r²SCAN+rVV10 gives MnPb4Se5 (space group R-3m, No. 166) an electron effective mass m* of 0.27 m_0.

PBE predicts that CoWB (space group Pnma, No. 62) has a G-modulus of 195.8 GPa and a Young's modulus of 491 GPa.

PET-OMAD-S (machine-learned potential) predicts that Ti4C3N (space group Pm-3m, No. 221) has an atomic volume of 9.7 Å3/atom.

r²SCAN gives SrCaO4 (space group C2, No. 5) a density ρ of 3.94 g cm⁻³, an energy above the convex hull of competing phases of 12 meV per atom and a crystal binding energy relative to isolated atoms of 4.66 eV per atom.

r²SCAN, harmonic gives NiTaGe (space group Pnma, No. 62) (element: Ge) an RMS displacement of Ge along one axis at 298 K (r2SCAN) of 0.068 Å.

r²SCAN+rVV10 gives Lu3Zn2P3S2 (space group R3m) a net magnetization of 0.00 Bohr magnetons per atom.

PBEsol predicts that HgCdS2 (space group P-4m2, No. 115) (remark: doubtful) has an αV/3 (300 K) of 3.093 10⁻⁶/K.

r²SCAN+rVV10 predicts that In2Mg2Sr (space group I4/mmm, No. 139) has a formation energy from the elements of -0.38 eV per atom.

GW (G₀W₀@PBEsol) gives InScN2 (space group P3m1, No. 156) a calculated minimum direct band gap of 2.161 eV.

r²SCAN gives AgTe3 (space group P21/c, No. 14) an atomic volume of 34.5 Å3/atom. Measurements on AgTe3 (R3m) find a volume of 28.44 Å³/atom (diffraction).

optB88-vdW predicts that GaAlP2 (space group P-4m2) (+2.4% biaxial strain in the (110) plane) has an electron effective mass m* of 0.19 m_0.

r²SCAN+rVV10 gives Pb2PoTe (space group R-3m) a density ρ of 8.86 g cm⁻³, an energy above the convex hull of competing phases of 3 meV per atom and a crystal binding energy relative to isolated atoms of 3.20 eV per atom.

r²SCAN predicts that CuAu-ordered GaAlAs2 has an atomic volume of 22.9 Å3/atom.

PBE+D3(BJ) gives a nanosheet of NbAlN2Br2 (space group Pm, No. 6) (1-layer slab) a cleavage energy Ecl of 0.36 J/m².

PBE predicts that B3 aluminum arsenide (under 1 GPa) has a calculated minimum direct band gap of 1.894 eV. When AlAs (zinc blende, F-43m) at ambient pressure is measured, the smallest direct gap is 2.9 eV (photoresponse of surface barrier contact).

HSE06 gives V2NbTlO8 (space group Pc, No. 7) a calculated band gap of 3.49 eV.